{"compound": "AcPr2Tl3S6", "space_group": "No. 12", "method": "r2SCAN+rVV10", "volume per atom [Å3/atom]": 29.0}
{"compound": "AgTc2Ti3", "space_group": "No. 123", "method": "r2SCAN+rVV10", "volume per atom [Å3/atom]": 15.5}
{"compound": "Sr2Ge", "space_group": "No. 225", "observed": "Sr2Ge (Pnma): volume = 33.67 Å³/atom (diffraction)", "method": "r²SCAN", "volume per atom [Å3/atom]": 37.2}
{"compound": "InPd5", "space_group": "No. 187", "method": "PBEsol", "volume per atom [Å3/atom]": 15.6}